First-principles data

r2SCAN+U+rVV10 gives Bi₂FeO₅ in P1 a maximum atomic magnetic moment μ_max of 3.88 μB, a magnetization of 0.00 T and an energy by which FM order is favored over the best competing order of -174 meV per magnetic atom.
HSE06 hybrid DFT predicts that FeV₂O₆ in C2/m (remark: the magnetic order is undecided) has a maximum atomic magnetic moment μ_max of 3.38 μB and a magnetization of 0.39 T.
r2SCAN meta-GGA predicts that Ca₃MoO₅ in P2₁/c has a maximum atomic magnetic moment μ_max of 0.97 μB, a magnetization of 0.00 T and an energy by which FM order is favored over the best competing order of -11 meV per magnetic atom.
r2SCAN+U predicts that BaFe₂TiO₆ in R3̄m has a maximum atomic magnetic moment μ_max of 3.77 μB, a magnetization of 0.00 T and an energy by which FM order is favored over the best competing order of -79 meV per magnetic atom.
r2SCAN meta-GGA predicts that brezinaite (Cr3S4) in C2/m has a maximum atomic magnetic moment μ_max of 3.23 μB, a magnetization of 0.00 T and an energy by which FM order is favored over the best competing order of -5 meV per magnetic atom. Experiment gives it an ordered moment of 2.3 μB (monoclinic, for Cr, neutron diffraction).
r2SCAN+U gives Zn₇Fe₂₂O₄₀ in Cm a maximum atomic magnetic moment μ_max of 4.00 μB, a magnetization of 1.24 T and an energy by which FM order is favored over the best competing order of -91 meV per magnetic atom.
r2SCAN meta-GGA gives Sc₃HfC₂ in R3̄m (remark: the magnetic order is undecided) a maximum atomic magnetic moment μ_max of 0.43 μB, a magnetization of 0.00 T, an absolute spin polarisation at the Fermi level of 0.00 % and an energy by which FM order is favored over the best competing order of -1 meV per magnetic atom.
r2SCAN meta-GGA gives Mg2Mn3AlS8 in C2/m (remark: the magnetic order is undecided) a maximum atomic magnetic moment μ_max of 3.69 μB, a magnetization of 0.17 T, an absolute spin polarisation at the Fermi level of 39 % and an energy by which FM order is favored over the best competing order of -6 meV per magnetic atom.
r2SCAN meta-GGA gives tetragonal iron hemiboride a maximum atomic magnetic moment μ_max of 2.45 μB, a magnetization of 1.97 T, an absolute spin polarisation at the Fermi level of 58 % and an energy by which FM order is favored over the best competing order of 164 meV per magnetic atom. Experimentally, it has an ordered moment of 1.9 μB (tetragonal CuAl2-type, for Fe) and a saturation magnetisation of 1.51 T (293 K).
r2SCAN meta-GGA predicts that CaMgMn₂Ge₂ in P4mm has a maximum atomic magnetic moment μ_max of 3.76 μB, a magnetization of 0.00 T, an absolute spin polarisation at the Fermi level of 0.00 % and an energy by which FM order is favored over the best competing order of -234 meV per magnetic atom.
r2SCAN meta-GGA predicts that CrCoSi₂ in P2₁ has a maximum atomic magnetic moment μ_max of 0.75 μB, a magnetization of 0.21 T, an absolute spin polarisation at the Fermi level of 38 % and an energy by which FM order is favored over the best competing order of 11 meV per magnetic atom.
r2SCAN meta-GGA predicts that Ti5Te4 in I4/m has a maximum atomic magnetic moment μ_max of 1.19 μB, a magnetization of 0.00 T, an absolute spin polarisation at the Fermi level of 0.00 % and an energy by which FM order is favored over the best competing order of -52 meV per magnetic atom.